First-principles data

[DFT-r2SCAN] Li2AgHgF6 (P1, No. 1): modulus of the Ag atomic spin moment with SO coupling = 0.56 Bohr magnetons
[r2SCAN+rVV10] SrCa2LaTe4 (P2/m, No. 10): daylight transmission at 10 nm thickness = 89 %, spectral width of the indefinite-permittivity range = 0.00 eV, ⟨ε2^inter⟩ (800–2500 nm) = 1.0
[DFT-r2SCAN] Mg3ZnO4 (Pmmm, No. 47), T = 600 K: frequency at 50% cumulative lattice thermal conductivity for 100 nm grains = 203 cm⁻¹, frequency at 90% cumulative lattice thermal conductivity for 100 nm grains = 434 cm⁻¹
[DFT-PBEsol] HfNi3Zn2(10-10) (P-3m1, No. 164), slab thickness = 3.6 Å: surface energy σ = 2.0 J m⁻²
[r2SCAN+rVV10] RbAgTcCl6 (P-31c, No. 163): rubidium 4p occupation number per atom = 6.0, band center ε_4p − E_VBM of occupied Rb states = -9.57 eV, silver 4d occupation number per atom = 9.9, band center ε_4d − E_VBM of occupied Ag states = -1.44 eV, technetium 4d occupation number per atom = 5.1, band center ε_4d − E_VBM of occupied Tc states = -3.31 eV
[DFT-r2SCAN] LaGdO2(10-14) (R-3m, No. 166): surface energy σ = 0.9 J m⁻²
[DFT-r2SCAN] YCoAl2 (Cmmm) (remark: The state that began with all its spins parallel has lost its moments, and lies 66 meV per spin above this order in r2SCAN, which is far less than parallel spins do in the model. So its spins don't follow the model, and none of these values can be relied on): TMF = 818 K, Weiss temperature = -398 K, total magnon bandwidth W_mag = 591 meV
[DFT-r2SCAN] CsEu2F8 (Cmmm): magnetic polarization J = 0.72 T, spin polarization at the Fermi level = 100 %
[RPA, on RPBE's structures] ZrPt5Ga(001) (P4/mmm, No. 123): RPA adsorption energy of CO = -1.12 eV
[PBEsol+SOC] CsTlMnCl4Br2 (I-4m2, No. 119): magnetic moment per atom = 0.3 μB per atom
[DFT-r2SCAN] Li4TcH5 (I4/m, No. 87): E_hull = 0.0 meV per atom, cohesive energy per atom = 2.83 eV per atom, ρ = 2.69 g/cm³
[DFT-r2SCAN] Pt2ZnIn2 (Immm, No. 71): optical dielectric constant (real part, 633 nm) = -6.0, imaginary part of the dielectric function at 633 nm = 8.4
[r2SCAN+D4] Ge3Te4 (R-3m): ρ = 6.31 g/cm³, decomposition energy ΔEd (compound minus competing phases) = 36 meV per atom, DOS at EF = 0.59 per eV per atom
[DD-RSH-CAM with spin-orbit coupling] LiSrP (P63/mmc, No. 194): theoretical Eg^dir − Eg (DD-RSH-CAM) = 0.11 eV
[PBE+D3] alpha-Dy2S3: average volume per atom = 21 A^3/atom [observed: volume = 21.40 Å³/atom (diffraction)]
[DFT-r2SCAN] Mn2Ni2IrPtAl2 (P-4m2): Al quadrupolar coupling constant CQ (absolute value) = 1.89 MHz, highest pure quadrupole resonance frequency of aluminum = 0.513 MHz
[PBEsol+DMFT] TaNiPt (C2/m, No. 12), +1% (001) biaxial strain: long-time d-shell moment in the paramagnet (maximum over sites) = 0.057 Bohr magnetons, largest instantaneous d-shell moment m_inst = 1.046 Bohr magnetons, m*/m_band = 1.134
[DFT-HSE06] C13H18BrNO2 (P-1, No. 2): theoretical E_gap = 3.8 eV
[DFT-r2SCAN] Na8TiAs4 (Fd-3m): slope of Eg versus pressure = 37.4 meV/GPa, theoretical band gap volume deformation potential = -1.03 eV, theoretical derivative of the smallest direct gap with respect to ln V = -3.37 eV, bulk modulus = 27.5 GPa
[DFT-HSE06] V4C2GaSn (P-6m2, No. 187): theoretical E_gap = 0.0 eV
[r2SCAN+D3(BJ)] 4Hb-TaS2, point defect Na_{Ta} (site 2 of 2), 1-in-12 replacement: a = 3.385 Å, lattice constant c = 23.46 Å, average of the 6 shortest interatomic distances from the doping site = 2.674 Å, lattice volume change on a per-atom basis = 1.333 %
[r2SCAN+rVV10] BaRhBiSb (Cmcm): interband part of Im ε(ω) at a photon energy of 3 eV = 7.4, interband part of Im ε(ω) at a photon energy of 5 eV = 9.4
[DFT-r2SCAN] Sr2AuZn4Ga3 (P-4m2, No. 115): modulus of rigidity (G) = 25.6 GPa, elastic modulus = 67.5 GPa, Poisson's ratio ν = 0.32, ρ = 6.85 g/cm³, bulk modulus = 61.1 GPa, universal anisotropy index A^U = 0.61
[DFT-r2SCAN] ZrPd5Pt6 (Immm, No. 71): DOS(EF) = 1.15 per eV per atom